Computed values

compound  symmetry  system  lab value  theory  result
RbCd2  #194  temperature: 100  -  PET-OMAD, anharmonic (SCPH), on a structure that the potential relaxed and DFT didn't  vibrational entropy at 100 K from SCPH with a machine-learning potential 90.6 J/(mol K); minimum T with no imaginary phonon modes (SCPH + MLIP) 0.0 K
barium metaniobate (BaNb2O6)  #147  -  -  PBEsol, quasi-harmonic to first order, at constant pressure, with the electrons' part, if any  isobaric heat capacity Cp at room temperature (PBEsol) 172.8 J/(mol K)
fcc barium (Ba)  -  -  Ba (Im-3m): heat capacity 28.1 J/(mol K) (298.15 K, evaluated compilation); Ba (bcc, Im-3m): standard entropy 62.8 J/(mol K) (298 K)  PBEsol  constant-pressure heat capacity (Cp) at room temperature 26.21 J/(mol K); 298.15 K entropy 62.70 J/(mol K)
GeIr2Se2S  #7  -  -  r²SCAN+rVV10, harmonic  harmonic vibrational entropy at 298 K from r2SCAN 163.2 J/(mol K); lowest r2SCAN phonon frequency at zone-boundary points q = G/2 (negative if imaginary) 74 cm⁻¹; r2SCAN frequency of the highest-lying Γ phonon before the LO-TO correction 361 cm⁻¹; r²SCAN mean phonon frequency 215 cm⁻¹; zero-point vibrational energy (ZPVE) from the r2SCAN meta-GGA 40.1 meV per atom; first phonon band gap edge ratio from r2SCAN (upper/lower, 1 when there is no gap) 1.07